Simulation summary

r²SCAN run on lead chlorapatite (Pb5(PO4)3Cl) finished: volume = 15 Å³ per atom [lab value: volume 15.14 Å³/atom (diffraction)]
r²SCAN run on WMnFe4 (#216) finished: interband ε2 (0.5 eV) = 42, interband ε2 (0.75 eV) = 46, interband ε2 (1 eV) = 42, interband ε2 (1.25 eV) = 37, interband ε2 (1.5 eV) = 29, interband ε2 (2 eV) = 34
PBEsol run on RhAsP (#14) finished: mean electron effective mass = 0.39 electron masses
r²SCAN+rVV10 run on film of CaTi2O4(001) on Si3Ge(210) [diamond structure (310)] finished: shortest distance across = 1.79 Å, interface dipole = -1.97 eV
r²SCAN run on NbMo4 (#12) finished: resistivity times mean free path along worst axis = 7.84 ×10⁻¹⁶ Ω m²
r²SCAN+U run on CaFeGe2O6 (#14) finished: mean Bader basin volume (Ca) = 12.0 Å³, mean Bader basin volume (Fe) = 9.4 Å³, mean Bader basin volume (Ge) = 7.5 Å³, mean Bader basin volume (O) = 13.8 Å³
r²SCAN run on La4CuN2 (#63) finished: quadrupole coupling size (N) = 0.577 MHz, highest NQR line (N) = 0.464 MHz
r²SCAN run on Y5Pt2Sb (#140) (remark: metallic, and in good metals electrons carry most of the heat) finished: bulk over shear modulus = 2.80, longitudinal sound speed = 3.75 km/s, transverse sound speed = 1.84 km/s, mean sound speed = 2.07 km/s, Debye temperature = 209 K, minimum lattice thermal conductivity = 0.48 W/(m K)